First-principles data

Within r2SCAN, Ag₃PdSc₃O₈ in C2/m is found to have a molar heat capacity at constant volume at 50 K of 64 J/(mol K), a molar heat capacity at constant volume at 100 K of 128 J/(mol K), a molar heat capacity at constant volume at 200 K of 236 J/(mol K), a molar heat capacity at constant volume at 298 K of 296 J/(mol K), a molar heat capacity at constant volume at 600 K of 351 J/(mol K) and a molar heat capacity at constant volume at 1000 K of 366 J/(mol K).
Within PBEsol+DMFT, Co3NiAl4 in Im-3m is found to have a Sommerfeld parameter γ of 24.560 mJ/(mol K²).
Within r2SCAN, V₄Mo₂In₃C₃ in C2/c is found to have a hull distance of 90 meV per atom, a cohesive energy of the solid of 5.31 eV per atom, a density of states at the Fermi level of 0.62 per eV per atom, a bare Sommerfeld coefficient of 17.6 mJ/(mol K²) and a mass density of 7.83 g/cm³.
Within r2SCAN+rVV10, CeEuTe₄ in P4mm is found to have a hull distance of 0.0 meV per atom, a cohesive energy of the solid of 4.24 eV per atom, a density of states at the Fermi level of 0.92 per eV per atom, a bare Sommerfeld coefficient of 13.08 mJ/(mol K²), a mass density of 7.18 g/cm³ and a DFT+SOC formation energy of -1.452 eV per atom.
Within r2SCAN+rVV10, amorphous Hf65La19Ti16 oxide (remark: a learned potential made the glass) is found to have a vibrational entropy at 300 K of 2.51 k_B per atom and a zero-point energy of 65.9 meV per atom.
Be₂GeO₄ in Pnma was studied in r2SCAN, quasi-harmonic to first order, at constant pressure, with the electrons' part, if any, where its C_p(300 K) from r2SCAN equals 105.7 J/(mol K).
Within r2SCAN, Pd6AuH3 in P1 is found to have a hull distance of 0.0 meV per atom, a cohesive energy of the solid of 3.60 eV per atom, a density of states at the Fermi level of 0.28 per eV per atom, a bare Sommerfeld coefficient of 6.6 mJ/(mol K²), a mass density of 11.82 g/cm³ and a DFT+SOC formation energy of -0.096 eV per atom.
Within r2SCAN, YB₁₂ in Fm3̄m is found to have a vib. entropy (50 K) of 1 J/(mol K), a vib. entropy (100 K) of 13 J/(mol K), a vib. entropy (200 K) of 56 J/(mol K), a vib. entropy (298 K) of 109 J/(mol K), a vib. entropy (600 K) of 264 J/(mol K) and a vib. entropy (1000 K) of 410 J/(mol K).
As measured, CaTiSiO5 (P21/c) has a standard entropy of 129.2 J/(mol K) (298.15 K, evaluated compilation). CaTiSiO₅ in P2₁/c (element: Ca) was studied in a learned potential, harmonic, on a structure that the potential relaxed and DFT didn't, where its upper-to-lower edge frequency ratio of the lowest phonon band gap (machine-learning potential, 1 if no gap) equals 1.04, its E_ZP (ML potential) equals 83.1 meV per atom, its vibrational entropy at 298 K from a machine-learning potential equals 125.6 J/(mol K), its Ca-projected average phonon frequency ⟨ω⟩ (ML potential) equals 206 cm-1 and its one-dimensional root-mean-square displacement of calcium at 298 K (MLIP) equals 0.106 Å.
Sc₂Ru₄Al₃ in P3̄m1 was studied in r2SCAN, where its hull distance equals 35 meV per atom, its cohesive energy of the solid equals 5.53 eV per atom, its density of states at the Fermi level equals 0.44 per eV per atom, its bare Sommerfeld coefficient equals 9.27 mJ/(mol K²) and its mass density equals 7.05 g/cm³.
MgNb₂B₆ in P6/mmm was studied in PBEsol, where its lowest q = 0 optical phonon frequency ν_opt (minus sign if imaginary) equals 244.0 cm-1, its mean coefficient of linear thermal expansion at T = 300 K equals 5.462 ppm/°C, its heat-capacity-weighted average of the mode Grüneisen parameters at 300 K equals 1.454, its heat capacity at constant pressure (300 K) equals 140.85 J/(mol K) and its entropy S at T = 298.15 K equals 101.70 J/(mol K).
Within r2SCAN, Sr₂CoIr₂ in Immm is found to have a hull distance of 77 meV per atom, a cohesive energy of the solid of 4.72 eV per atom, a density of states at the Fermi level of 0.41 per eV per atom, a bare Sommerfeld coefficient of 4.85 mJ/(mol K²), a mass density of 9.27 g/cm³ and a DFT+SOC formation energy of -0.209 eV per atom.
Within r2SCAN, TiCu₃Zn in Cmcm is found to have a hull distance of 22 meV per atom, a cohesive energy of the solid of 3.70 eV per atom, a density of states at the Fermi level of 0.28 per eV per atom, a bare Sommerfeld coefficient of 3.35 mJ/(mol K²) and a mass density of 7.91 g/cm³.
Y₂MgRh₄Ge₃ in P4̄m2 was studied in r2SCAN, where its hull distance equals 39 meV per atom, its cohesive energy of the solid equals 5.21 eV per atom, its density of states at the Fermi level equals 0.56 per eV per atom, its bare Sommerfeld coefficient equals 13.3 mJ/(mol K²) and its mass density equals 7.77 g/cm³.
LaCuAu₄In₂ in R3̄m was studied in r2SCAN, where its hull distance equals 62 meV per atom, its cohesive energy of the solid equals 3.74 eV per atom, its density of states at the Fermi level equals 0.35 per eV per atom, its bare Sommerfeld coefficient equals 6.56 mJ/(mol K²), its mass density equals 12.18 g/cm³ and its DFT+SOC formation energy equals -0.458 eV per atom.
Within r2SCAN, Nb2WFe5B2 in P4/mbm is found to have a hull distance of 186 meV per atom, a cohesive energy of the solid of 5.81 eV per atom, a density of states at the Fermi level of 0.49 per eV per atom, a bare Sommerfeld coefficient of 11.6 mJ/(mol K²), a mass density of 9.80 g/cm³ and a DFT+SOC formation energy of -0.156 eV per atom.